- AlB2-type scandium diboride (ScB2): PBEsol average linear CTE at room temperature 5.651 ppm/K, Grüneisen parameter at room temperature 1.241, Cp at room temperature 48.78 J/(mol K), entropy at 298.15 K 33.09 J/(mol K); vs expt.: linear thermal expansion coefficient = 7.1 10⁻⁶/K (293 to 873 K, average over directions)
- monoclinic ordered CdSe0.5S0.5 [No. 8]: PBEsol average linear CTE at room temperature 2.965 ppm/K, Grüneisen parameter at room temperature 0.339, Cp at room temperature 47.30 J/(mol K), entropy at 298.15 K 79.98 J/(mol K)
- sphalerite (zinc sulfide) (ZnS): PBEsol average linear CTE at room temperature 6.634 ppm/K, Grüneisen parameter at room temperature 0.815, Cp at room temperature 45.16 J/(mol K), entropy at 298.15 K 58.56 J/(mol K); vs expt.: linear thermal expansion coefficient = 6.3 10⁻⁶/K (273 K, multispectral-grade CVD), Grüneisen parameter = -0.14 (zincblende, low-temperature limit, from thermal expansion), heat capacity = 46 J/(mol K) (298.15 K, evaluated table of thermochemical data), standard entropy = 57.7 J/(mol K) (298 K, more stable of two crystalline forms)
- rock-salt sodium chloride (NaCl) [No. 225], at 6 GPa: PET-OMAD-S (machine-learned potential) average linear CTE at room temperature 18.62 ppm/K, Grüneisen parameter at room temperature 1.426, Cp at room temperature 47.54 J/(mol K), entropy at 298.15 K 60.80 J/(mol K); vs expt.: NaCl (Fm-3m) at ambient pressure: Grüneisen parameter = 1.63 (derived from expansion, compressibility and heat capacity), heat capacity = 12 cal/(mol K) (298 K); NaCl (halite, Fm-3m) at ambient pressure: linear thermal expansion coefficient = 40 10⁻⁶/K (273 to 373 K), standard entropy = 72.5 J/(mol K) (298 K)
- rock-salt magnesium sulfide (MgS): PBEsol average linear CTE at room temperature 14.95 ppm/K, Grüneisen parameter at room temperature 1.649, Cp at room temperature 45.98 J/(mol K), entropy at 298.15 K 50.28 J/(mol K); vs expt.: linear thermal expansion coefficient = 14.6 10⁻⁶/K (cubic), heat capacity = 45.564 J/(mol K) (niningerite, 298 K), standard entropy = 50.33 J/(mol K) (298.15 K)
- HgAl2S4 [I-4]: PBEsol average linear CTE at room temperature 7.774 ppm/K, Grüneisen parameter at room temperature 0.585, Cp at room temperature 152.25 J/(mol K), entropy at 298.15 K 202.58 J/(mol K)
- cubic ordered Mg0.75Cd0.25O [No. 221]: PBEsol average linear CTE at room temperature 12.84 ppm/K, Grüneisen parameter at room temperature 1.866, Cp at room temperature 41.76 J/(mol K), entropy at 298.15 K 39.36 J/(mol K)
- cubic niobium (Nb) [No. 229], at 2 GPa: PET-OMAD-S (machine-learned potential) average linear CTE at room temperature 8.293 ppm/K, Grüneisen parameter at room temperature 1.667, Cp at room temperature 24.26 J/(mol K), entropy at 298.15 K 36.80 J/(mol K); vs expt.: Nb (Im-3m) at ambient pressure: linear thermal expansion coefficient = 7.1 10⁻⁶/K (295 K), Grüneisen parameter = 1.58; Nb (bcc, Im-3m) at ambient pressure: heat capacity = 25.3 J/(mol K) (298 K), standard entropy = 36.4 J/(mol K) (298.15 K)
- NbW [Pm-3m]: PBEsol average linear CTE at room temperature 5.345 ppm/K, Grüneisen parameter at room temperature 1.678, Cp at room temperature 48.02 J/(mol K), entropy at 298.15 K 63.02 J/(mol K)
- cubic Li4Zn4PN3 [No. 215]: PBEsol average linear CTE at room temperature 18.26 ppm/K, Grüneisen parameter at room temperature 1.865, Cp at room temperature 249.6 J/(mol K), entropy at 298.15 K 256.0 J/(mol K)
- zinc-blende aluminum phosphide (AlP): PET-OMAD-S (machine-learned potential) average linear CTE at room temperature 2.849 ppm/K, Grüneisen parameter at room temperature 0.422, Cp at room temperature 41.46 J/(mol K), entropy at 298.15 K 42.94 J/(mol K); vs expt.: linear thermal expansion coefficient = 4.5 10⁻⁶/K (zinc blende), heat capacity = 42 J/(mol K) (298 K), standard entropy = 47.3 J/(mol K) (zincblende, 298.15 K)
- cubic Si4Ge3C [No. 215]: PBEsol average linear CTE at room temperature 3.692 ppm/K, Grüneisen parameter at room temperature 0.582, Cp at room temperature 163.76 J/(mol K), entropy at 298.15 K 179.12 J/(mol K)
- rock-salt barium oxide (BaO) [No. 225]: PBEsol average linear CTE at room temperature 15.19 ppm/K, Grüneisen parameter at room temperature 1.885, Cp at room temperature 48.28 J/(mol K), entropy at 298.15 K 73.22 J/(mol K); vs expt.: linear thermal expansion coefficient = 17.8 10⁻⁶/K (B1, 293 to 1148 K), Grüneisen parameter = 1.56, heat capacity = 47.28 J/(mol K) (rock salt, 298 K), standard entropy = 70 J/(mol K) (298 K)
- zinc-blende BeSe [F-43m]: PBEsol average linear CTE at room temperature 6.846 ppm/K, Grüneisen parameter at room temperature 0.848, Cp at room temperature 39.52 J/(mol K), entropy at 298.15 K 43.14 J/(mol K)
- cubic sodium sulfide (Na2S): PBEsol average linear CTE at room temperature 24.98 ppm/K, Grüneisen parameter at room temperature 1.317, Cp at room temperature 72.54 J/(mol K), entropy at 298.15 K 95.22 J/(mol K); vs expt.: heat capacity = 79 J/(mol K) (298 K), standard entropy = 23.4 cal/(mol K) (298 K)
- luzonite Al0.25Ga0.75As [No. 215]: PET-OMAD-S (machine-learned potential) average linear CTE at room temperature 5.665 ppm/K, Grüneisen parameter at room temperature 0.651, Cp at room temperature 46.26 J/(mol K), entropy at 298.15 K 64.80 J/(mol K)